formula, space group, system, expt., theory, remark, result
Ba3Al2F12, "Pnnm, orthorhombic", "O_F, 4f site at (0, 0.5, 0.37)", -, r²SCAN with HSE06 band edges, -, unpaired-spin count for q = +1 0.00; unpaired-spin count for q = 0 1; unpaired-spin count for q = -1 0.00
PdAg2Sn4, "C2/m, monoclinic", -, -, r²SCAN, -, G-modulus 24.8 GPa; Young's modulus 66.9 GPa; Poisson's ratio ν 0.35; crystal density 8.42 g/cm³; B 71.7 GPa; universal elastic anisotropy index 0.58
zircon-type LuPO4, -, -1.5% [001] uniaxial strain, "unstrained LuPO4 (I41/amd): thermal conductivity 11.97 W/(m K) (polycrystal, 98% dense, 293 K, from thermal diffusivity and specific heat)", r²SCAN, -, "lowest optical phonon frequency at Γ (imaginary shown as negative) 115.8 1/cm; orientation-averaged phonon thermal conductivity at room temperature 16.25 W/(m K); lattice thermal conductivity perpendicular to the c axis at room temperature 14.58 W/(m K); lattice contribution to the c-axis thermal conductivity at room temperature 19.60 W/(m K); κl,avg (300 K, no isotope scattering) 16.27 W/(m K)"
CrCoP, "Pnma, orthorhombic", -, -, GGA-PBEsol, -, E_form -0.66 eV per atom
Sc3Rh2PdGa3, "P31m, trigonal", "neutral Ga_Rh, pure-element reservoirs, 27-atom supercell", -, r²SCAN, -, defect formation enthalpy ΔHf 0.56 eV
TaSb2(001) on top of PbTi3O7(100), -, -, -, r²SCAN+rVV10 with HSE06 band edges, this method failed a lab check: a barrier's change between two metals on one substrate, Schottky barrier to the conduction band 0.47 eV; Schottky barrier to the valence band 2.81 eV
TlHCO2, "Pnna, orthorhombic", "V_O, at the chemical potentials of the host's decomposition phases", -, r²SCAN with HSE06 band edges, -, energy of formation for net charge +2 with the electron chemical potential at the VBM -1.16 eV; energy of formation for net charge +1 with the electron chemical potential at the VBM 0.88 eV; energy of formation for net charge 0 with the electron chemical potential at the VBM 2.68 eV; energy of formation for net charge -1 with the electron chemical potential at the VBM 6.10 eV; energy of formation for net charge -2 with the electron chemical potential at the VBM 9.98 eV
BiBS3O12, "C2/c, monoclinic", -, -, HSE, -, calculated direct band gap 6.17 eV; calculated E_gap with SO coupling 4.94 eV; calculated minimum direct band gap with spin-orbit coupling 4.96 eV
rhombohedral GeTe(11-20) covered by AlSb(110), -, -, -, r²SCAN+rVV10, -, W_sep 0.982 J m-2; shortest distance across the interface 2.67 angstrom; interfacial dipole energy -0.0631 eV
BaCu3Ga2, C2/m, -, -, r²SCAN, -, C_abs/V of a small sphere in water (400–700 nm) 25 μm²/μm³; C_abs/V of a small sphere in water (700–1350 nm) 4.5 μm²/μm³
Li8InO6, "R-3, rhombohedral", -, -, r²SCAN, -, electric field gradient Vzz at In -1.87 ×10²¹ V/m²; EFG asymmetry (In) 0.00; abs(CQ) for In 35.0 MHz; highest nuclear quadrupole resonance frequency of indium 5.83 MHz; electric field gradient Vzz at O 5.62 ×10²¹ V/m²; EFG asymmetry (O) 0.21
RbGeI3, P212121, -, -, r²SCAN+rVV10, -, hole effective mass along a 0.88 mₑ; hole effective mass along [010] 1.1 mₑ; hole effective mass along the c axis 1.4 mₑ
NaV5Br12, "P1, triclinic", -, -, r²SCAN+U+rVV10, -, Curie-Weiss temperature θCW -19 K
Cs2CaTa6Cl18, "R-3, rhombohedral", -, -, r²SCAN, -, ΔE_hull 0.0 meV per atom; atomisation energy per atom 4.57 eV per atom; crystal density 4.97 g/cm³; SOC-corrected formation energy -1.807 eV per atom
RbAcGeO4, "P21/m, monoclinic", -, -, r²SCAN + SOC, -, valence-band spin splitting 0.00 meV; valence-band spin-splitting constant 0.00 eV Å; SOC-induced conduction-band spin splitting 0.00 meV; spin-splitting parameter α of the conduction band 0.00 eV Å
SrGaAlS4, "P4/nbm, tetragonal", "V_S, in the growth regime where the defect forms most readily", -, r²SCAN with HSE06 band edges, further charges may be stable, formation energy for EF in the middle of the band gap 1.78 eV
V2RuGe, "Ama2, orthorhombic", -, -, r²SCAN, -, electric field gradient Vzz at Ru 5.76 ×10²¹ V/m²; EFG asymmetry (Ru) 0.23; abs(CQ) for Ru 64.0 MHz; highest nuclear quadrupole resonance frequency of ruthenium 19.0 MHz; electric field gradient Vzz at Ge 2.18 ×10²¹ V/m²; EFG asymmetry (Ge) 0.64
Cs2KSrPb2Po(CO3)2F3, "P3m1, trigonal", -, -, HSE06 with spin-orbit coupling, -, spin splitting at the bottom of the conduction band with the HSE06 hybrid functional 1441 meV; Eg (HSE06+SOC) 0.15 eV; HSE06 spin splitting at the valence band maximum 944 meV; direct–fundamental bandgap difference ΔEg in HSE06 with SOC 0.00 eV; valence-band-edge valley splitting calculated with HSE06 944 meV
Ba2CuSn3, "Fmmm, orthorhombic", "neutral V_Cu, 24 atoms/cell", -, r²SCAN, -, average nearest-neighbor outward relaxation at the defect site -0.033 angstrom; largest displacement of a host atom 0.048 angstrom
a-Sn0.5In0.25Zn0.25O1.63, -, -, -, r²SCAN+rVV10, a learned potential made the glass, volumetric mass density 6.43 g/cm³
BaCa2MgSi2O8, "P-3, trigonal", Al_Si, -, r²SCAN with HSE06 band edges, -, 300 K emission peak width (FWHM) for capture of a CBM electron by the 0 charge state 0.79 eV
AgGaP2S6, "C2, monoclinic", electron carriers, -, HSE06 + SOC, -, thermoelectric power at room temperature and a carrier density of 1e+18 cm⁻³ -370 μV/K; thermoelectric power at room temperature and a carrier density of 1e+19 cm⁻³ -183 μV/K; thermoelectric power at room temperature and a carrier density of 1e+20 cm⁻³ -55 μV/K; thermoelectric power at room temperature and a carrier density of 1e+21 cm⁻³ -47 μV/K
MgZnSi2O6, "Pbca, orthorhombic", -, -, r²SCAN shifted to the HSE06 gap, -, long-wavelength limit of the optical refractive index n∞ 1.66; ε∞ 2.74; 589 nm refractive index 1.67; birefringence Δn at long wavelengths 0.012; Δn at 589 nm 0.013; Abbe number Vd 72
KNiUS4, "P21/m, monoclinic", -, -, r²SCAN, -, average K Bader charge 0.84 e; average Ni Bader charge 0.61 e; average U Bader charge 2.13 e; average S Bader charge -0.90 e
BaYCu2Ge2, P-3m1, -, -, r²SCAN, -, atomic volume 22.2 Å3/atom
AgSO4, I-4, -, -, MACE-MPA-0 (machine-learned potential), doubtful: it relaxed to a cell whose proportions differ from the given one's by over 8%, lowest optical phonon frequency at Γ (imaginary shown as negative) 33.23 1/cm
Ca3Au9Sb2, Immm, -, -, r²SCAN, -, N(EF) including spin-orbit coupling 0.32 per eV per atom
Ag3BiS3, P21/c, "S vacancy, site 4e at 0.44 0.66 0.6, in the growth that favours it most", -, r²SCAN with HSE06 band edges, further charges may be stable, formation energy for EF in the middle of the band gap 1.27 eV
Mn5Fe, "Cmmm, orthorhombic", -, -, GGA-PBEsol, doubtful, atomic volume 10.6 Å3/atom
Pd3S8, "R-3, rhombohedral", -, -, r²SCAN, -, superconducting Tc (mu* = 0.10) 1.4 K; superconducting Tc (mu* = 0.16) 0.30 K
L21 Ru2TiSi, -, -, -, r²SCAN, -, average phonon frequency of the Ru atoms 205 1/cm; average phonon frequency of the Ti atoms 278 1/cm; average phonon frequency of the Si atoms 299 1/cm
Ge2SnSSe2, "C2, monoclinic", "ordering with C2 symmetry, 56% of pairs unlike", -, OFR2, doubtful: it includes the strain energy of another functional's geometry, total energy with respect to the Imm2-ordered phase -4.866 meV per atom